First-principles data

1. NiCo3Fe2O8 in C2/m: r2SCAN volume 9.7 Å³ per atom
2. Tl$_3$AsSe$_3$ in R3m, neutral thallium self-interstitial, supercell size: 28 atoms: r2SCAN largest shift of a host atom 0.661 Å
3. rhombohedral Sb$_2$Se$_3$, nanosheet, 1-layer-thick film: r2SCAN+D3(BJ) cleavage energy 0.33 J/m²
4. NaAgTe in P4/nmm: HSE06 computed least direct gap 1.27 eV
5. CsFe(SO$_4$)$_2$ in P$\bar{3}$: r2SCANh computed band gap 3.29 eV
6. TiMn$_2$ Laves phase, spin-paired calculation: r2SCAN volume 12.4 Å³ per atom [experimental value: TiMn2 (P63/mmc): volume 13.27 Å³/atom (diffraction)]
7. Lu2Fe3Co in R-3m: PBE net magnetic moment 1.08 μB per atom
8. lithium complexed with oxygen in Al$_{20}$Ga$_{16}$N$_{36}$: HSE06 with charge correction, and PBE+U band edges corrected to HSE06 level above the valence edge 1.130 eV
9. SiSSe in P3m1, nanosheet, 1-layer-thick film: r2SCAN+rVV10 cleavage energy 0.28 J/m²
10. reidite (ZrSiO4) in I41/a: PBE net magnetic moment 0.00 μB per atom
11. Si-doped AlSb (10^18.5 cm⁻³) grown at 900 °C with an anion share of 0.2: VASP (PBEsol with hybrid band edges) log10 of the holes per cm³ 18.48, acceptor level 0.0288 eV, log10 of the solubility per cm³ 19.32, supersaturation -0.293 eV
12. Na3AgAu2Bi2 in C2/m: r2SCAN+rVV10 density 8.10 g/cm³, energy above competing phases 29 meV/atom, cohesive energy 2.71 eV/atom, states at Fermi level 0.02 per eV per atom
13. TaRuRhCu in P4mm: r2SCAN computed band gap 0.00 eV
14. ordered Na$_{0.5}$Li$_{0.5}$NbO$_3$ in R3: DD-r2SCANH with spin-orbit coupling excess of the least direct gap over the band gap by DD-r2SCANH 0.05 eV
15. MgPt$_2$Al in P4/mmm: r2SCAN, for the best-conducting or the mean polarisation (remark: above a zero of ε1 at 5.05 eV that is too damped to count) energy of the lowest plasmon for the best-conducting or the mean polarisation 19.26 eV
16. Ba5IrGeBi in Fmmm: r2SCAN volume 38.0 Å³ per atom
17. Cs$_2$ZnF$_4$ in I4/mmm: r2SCAN+rVV10 static dielectric constant 7.3
18. zinc-blende HgSe in F-43m, at 8 GPa: r2SCAN volume 26.4 Å³ per atom [experimental value: HgSe (F-43m) at ambient pressure: volume 28.07 Å³/atom (diffraction)]
19. Ti5CoGa4 in P4/mmm: r2SCAN computed band gap 0.00 eV
20. LiOs$_2$Rh$_2$ in R$\bar{3}$m: r2SCAN net magnetic moment 0.00 μB per atom
21. Li$_2$TcO$_3$ in C2/m, double counting: following, kelvin: 600: PBEsol+DMFT at 600 K, paramagnetic paramagnet's gap by DMFT 0.0 eV, mass enhancement by DMFT 2.9, electronic heat capacity coefficient γ by DMFT, per formula unit 18.5 mJ/(mol K²), paramagnet's largest lasting local moment along one axis by DMFT 1.0 μB, largest instantaneous local moment along one axis by DMFT 1.92 μB
22. α-Sn in Fd$\bar{3}$m, pressure: 6 GPa: PBE density of states within about 0.2 eV of the Fermi level 0.028 states/eV per atom
23. LiSbS2 in Cmc21: DD-r2SCANH with spin-orbit coupling computed band gap 1.96 eV
24. Cs$_2$CaCl$_4$ in I4/mmm: HSEsol net magnetic moment 0.00 μB per atom